Simulation summary

LaTa3O9 (Pnma), neutral La vacancy, La-rich; r2SCAN meta-GGA; defect formation energy: 13.76 eV
arsenopyrite-type RuSbTe (P21/c); Boltzmann equation in r2SCAN+rVV10; off-diagonal share of the lattice thermal conductivity at 300 K from r2SCAN Boltzmann transport: 0.51 %; ratio of largest to smallest principal lattice thermal conductivity at 300 K from the phonon Boltzmann equation at the r²SCAN level: 1.15; lattice thermal conductivity along the least conductive direction at 300 K (BTE, r2SCAN): 17.78 W/m·K; mean relative spectral width of the phonon modes at 300 K from Boltzmann transport theory at the r²SCAN level: 0.23 %; κ_l,avg (300 K, phonon BTE, r2SCAN): 19.32 W/m·K
amorphous Si0.9Mg0.1O1.9 on monolayer WS2; r2SCAN with hybrid band edges (remark: a learned potential made the glass; this method failed its lab check); barrier height for electrons going from WS2 to Si0.9Mg0.1O1.9: 2.472 eV; barrier height for holes going from WS2 to Si0.9Mg0.1O1.9: 4.305 eV
monoclinic Cs2Au2ThSe4 (C2/m); r2SCAN+rVV10; electron occupation of the 5p subshell per cesium atom: 6.0; occupied Cs 5p band centre relative to the VBM: -8.89 eV; electron occupation of the 5d subshell per gold atom: 9.6; occupied Au 5d band centre relative to the VBM: -3.77 eV; electron occupation of the 6d subshell per thorium atom: 2.4; electron occupation of the 5f subshell per thorium atom: 0.6
rhombohedral Ta2Cr3Ga (R-3m); r2SCAN meta-GGA; R(450 nm): 58 %; R(550 nm): 60 %; R(633 nm): 60 %; R(650 nm): 60 %
C5H6O2 (P212121); r2SCAN+rVV10; average volume per atom: 8.3 Å3/atom [lab value: volume 9.19 Å³/atom (163 K, diffraction)]
tetragonal BaZnBi2 (I4/mmm); r2SCAN + SOC (remark: The undoped crystal's own electrons and holes change the coefficient by 10 μV/K or more up to 10²⁰ per cm³ at 300 K, up to 10²¹ at 600 K and up to 10²¹ at 900 K, and the second set's often at heavier doping and lower temperature too. Those values, of which some even have their sign reversed, hang on the overlap, and on giving electrons and holes the same relaxation time. r2SCAN can close a real gap. HSE06 gives these bands no gap); thermoelectric power of the undoped crystal parallel to the a axis at 300 K: 35 uV/K; thermoelectric power of the undoped crystal parallel to the a axis at 600 K: 2 uV/K; thermoelectric power of the undoped crystal parallel to the a axis at 900 K: -20 uV/K; S_c (undoped, 300 K): -61 uV/K; S_c (undoped, 600 K): -32 uV/K; S_c (undoped, 900 K): -9 uV/K
AuIrF6 (P-1); r2SCAN shifted to the HSE06 gap; zero-frequency electronic refractive index: 2.38; optical dielectric constant: 5.67; refractive index at 589 nm: 2.51; long-wavelength Δn: 0.802; Δn at 589 nm: 2.982; direct absorption onset at α = 1 μm⁻¹: 1.64 eV
InAl2BP4 (Amm2); SevenNet-l3i5 (machine-learned potential); polycrystalline shear modulus in the Voigt-Reuss-Hill approximation: 39.62 GPa; modulus of elasticity (Hill average): 99.33 GPa; ν_H: 0.254; H_V (empirical estimate): 5.982 GPa; aggregate compressional wave velocity V_P: 6.055 km s⁻¹; transverse sound velocity v_t of the polycrystalline aggregate: 3.479 km s⁻¹
orthorhombic ordered In0.25Ga0.75As (Pmm2), -1% (010) biaxial strain; GFN1-xTB (tight binding); lowest zone-centre optic mode frequency (negative when imaginary): 34.32 cm⁻¹
monoclinic C6H6N2S (P2_1/c); r2SCAN+rVV10; G: 4.3 GPa; Young's modulus E: 11.7 GPa; Poisson's ratio σ: 0.35; density: 1.49 g cm⁻³; K: 12.4 GPa; universal anisotropy index A^U: 3.7
monoclinic NiCr2S4 (C2/m), temp. 300 K; r2SCAN meta-GGA; lattice contribution to the thermal conductivity parallel to a: 4.6 W/m·K; κ_L,b: 7.9 W/m·K; lattice thermal conductivity along the c axis: 6.1 W/m·K
rhombohedral Ca3CoIrO6 (R-3c), (10-11) slab, O-terminated, with CaCo beneath, from the bulk band edges; HSE06 hybrid DFT; surface ionization potential (IP): 4.59 eV
orthorhombic FrLiHgTeSe (C222_1); PET-MAD-S 1.6 (machine-learned potential); polycrystalline shear modulus in the Voigt-Reuss-Hill approximation: 12.15 GPa; modulus of elasticity (Hill average): 30.88 GPa; largest normal-mode wavenumber at the simulation cell's Brillouin-zone center: 276.7 cm⁻¹; formation energy referenced to the I-4m2 phases of FrLiHgSe2 and FrLiHgTe2: 9.418 meV atom⁻¹; ν_H: 0.270; aggregate compressional wave velocity V_P: 2.453 km s⁻¹
monoclinic C4H8Cl3NO (Cc); r2SCAN+rVV10; conduction-band density-of-states effective mass: 7.6 m₀; conduction band effective density of states N_c at 300 K: 5.3e+20 cm^-3; energy separation between the two lowest conduction bands: 0.00 eV; effective hole mass: 5.8 m₀; m*_DOS,h: 4.9 m₀; effective valence band density of states (300 K): 2.7e+20 cm^-3
cubic Co2PtTe4 (Fd-3m); HSE06 hybrid DFT; theoretical E_g: 0.00 eV
tetragonal Ti5Al3 (I4/mcm); EAM (force field) (remark: without LO-TO splitting); highest phonon wavenumber at q = 0 (without LO–TO splitting): 385 cm⁻¹
triclinic Pb4La2O7 (P-1); r2SCAN+rVV10; density: 8.01 g cm⁻³; E_hull (compound itself excluded from the hull): -19 meV atom⁻¹; E_coh: 5.38 eV atom⁻¹
hexagonal Ta4InGeC2 (P-6m2); r2SCAN meta-GGA; G: 96.8 GPa; Young's modulus E: 250 GPa; Poisson's ratio σ: 0.29; density: 13.1 g cm⁻³; K: 201 GPa; universal anisotropy index A^U: 0.79
monoclinic La2MnTiS6 (P2_1/c), temp. 300 K; r2SCAN meta-GGA; cubic anharmonicity of the forces at classical thermal amplitudes as a percentage of the harmonic term: 18; four-phonon scattering as a percentage of all scattering of heat-carrying phonons: 11; percentage contribution of tunneling to thermal conductivity: 27
tetragonal CaPdCuGe2 (I-4m2); r2SCAN meta-GGA; V_zz(Ca): -0.11 ×10²¹ V/m²; EFG asymmetry (Ca): 0.00; size of the Ca NMR quadrupolar coupling C_Q: 0.105 MHz; Ca NQR frequency ν_NQR (highest line): 0.023 MHz; V_zz(Pd): 1.62 ×10²¹ V/m²; EFG asymmetry (Pd): 0.00
cubic Mn3Ni (Fm-3m); r2SCAN + SOC; local orbital moment on Ni for spin quantisation along the a axis: 0.045 μ_B
rhombohedral AuAgCl6 (R-3), -1.5% (0001) biaxial strain; DFT-LDA; lowest zone-centre optic mode frequency (negative when imaginary): 52.13 cm⁻¹
orthorhombic TiMoGe (Pnma); r2SCAN meta-GGA; interband part of Im ε(ω) at a photon energy of 3 eV: 21; interband part of Im ε(ω) at a photon energy of 5 eV: 8.9